Calculated properties

crystal	symmetry	case	theory	remark	result	expt.
Ba3Al2Te6	C2/c	-	an independent-particle absorption spectrum (r2SCAN+rVV10, shifted to HSE06's gap)	-	birefringence (λ = 589 nm) 0.084; optical constant n at 589 nm 2.73; calculated absorption onset offset E_onset − E_g 0.32 eV	-
U(BH4)4	I422	-	r2SCAN+rVV10	the magnetic order is undecided	magnetization M 0.10 μB per atom	-
AgCuAl	F-43m	-	SevenNet-0 (machine-learned potential)	-	average volume per atom 17.5 Å³/atom	-
Ba3CuZnSb3	P-6	-	HSE06	-	calculated smallest direct band-gap energy E_g,dir 0.71 eV	-
Lu2CCl2	R-3m	-	r2SCAN+D4	-	calculated Kane energy at the minimum direct band gap 1.48 eV; calculated absorption onset offset E_onset − E_g 0.14 eV	-
In2AlN2As	I-4m2	-	r2SCAN	-	ΔE_f -0.40 eV/atom	-
Na2HgF6	P-31m	-	r2SCAN	-	crystallographic density D_x 4.71 g/cm3; ΔE vs. competing phases 22 meV atom⁻¹; cohesive energy (E_coh) 2.79 eV/atom	-
Sm-type lithium metal	-	-	r2SCAN	-	density of states within about 0.4 eV of the Fermi energy 0.436 states/eV per atom; direction-averaged ω_p 6.757 eV; free-carrier plasma energy in the ab plane 6.672 eV; Drude plasma frequency for light polarized along c 6.923 eV; direction-averaged resistivity scaling figure of merit (ρ_0λ) 9.855 10⁻¹⁶ Ω m²; bulk resistivity × MFP, basal plane 9.959 10⁻¹⁶ Ω m²	Li (Im-3m): plasma energy = 6.4 eV (Drude fit to optical data), plasma energy = 6.4 eV (by fitting optical data)
BaAg5	P6/mmm	-	r2SCAN	-	ΔE_f -0.16 eV/atom	-
BiSbS3	R3m	isolated sheet, 1L	PET-OMat-S+D3(BJ) (machine-learned potential)	-	cleaving energy 0.32 J/m^2	-
HgZr(AsO4)2	C2/m	-	PBEsol	-	mean phonon linewidth-to-frequency ratio at room temperature in PBEsol 4.0 %; lattice thermal conductivity along the least conductive direction at room temperature (BTE, PBEsol) 1.09 W m-1 K-1; PBEsol-BTE phonon thermal conductivity anisotropy factor (maximum/minimum) at room temperature 2.74; phonon thermal conductivity κ_ph in the best heat-conducting direction at room temperature (Boltzmann transport, PBEsol functional) 2.97 W m-1 K-1; thermal-conductivity-weighted median phonon mean free path Λ_50 at room temperature (Boltzmann transport, PBEsol) 5.6 nm; directionally averaged isotopically pure lattice thermal conductivity κ_lat at room temperature from the Boltzmann transport equation with the PBEsol functional 2.04 W m-1 K-1	-
TiRh	Cmcm	-	r2SCAN	-	magnetization M 0.00 μB per atom	-
La3TiSb5	P63/mcm	-	r2SCAN	-	crystallographic density D_x 7.05 g/cm3; ΔE vs. competing phases -1 meV atom⁻¹; cohesive energy (E_coh) 4.41 eV/atom; DOS at the Fermi level 0.31 per eV per atom	-
defect chalcopyrite zinc gallium selenide	-	-	PET-OMAD-S (machine-learned potential)	-	bulk modulus B 41 GPa	ZnGa2Se4 (defect stannite, I-42m): bulk modulus = 47 GPa (powder, 300 K, high-pressure X-ray diffraction)
rubidium strontium fluoride	Pnma	-	r2SCAN	-	crystallographic density D_x 4.06 g/cm3; cohesive energy (E_coh) 4.69 eV/atom	-
rock-salt hafnium mononitride	-	(110) biaxial strain, ε = -1.2%	PBE+SOC	-	density of states within about 0.2 eV of the Fermi energy 0.291 states/eV per atom; average Fermi velocity 10.89 10⁵ m/s	-
YAl2Si2	P-3m1	-	r2SCAN	-	calculated energy gap 0.00 eV	band gap = 0 eV (CaAl2Si2 type, a metal, no gap)
potassium tetrafluorobromate(III)	I4/mcm	-	r2SCAN+rVV10	-	crystallographic density D_x 3.18 g/cm3; ΔE vs. competing phases -74 meV atom⁻¹; cohesive energy (E_coh) 2.77 eV/atom	-
LiAuI2	C2/m	-	HSE06	-	calculated energy gap 3.08 eV	-
Ce2Rh3Si	R-3m	-	r2SCAN	-	ΔE_f -0.97 eV/atom	-
GeSiC2	P-4m2	-	mBJ+SOC	-	hole effective mass m_h* harmonically averaged over directions 0.442 m0	-
alpha2-trititanium aluminide	-	under 1.5 GPa	PBEsol	-	average volume per atom 15.9 Å³/atom	Ti3Al (P63/mmc) at ambient pressure: volume = 16.72 Å³/atom (300 K, diffraction)
Zr2Pt3S2Se8	P-3m1	Cl replacing S (Cl_S), 1 of 6 replaced	GFN1-xTB (tight binding)	doubtful: it relaxed to a cell whose proportions differ from the given one's by over 8%	density of states within about 0.4 eV of the Fermi energy 0.565 states/eV per atom	-
CsCuO	Cmcm	-	DD-RSH-CAM with spin-orbit coupling	-	calculated energy gap 3.67 eV	-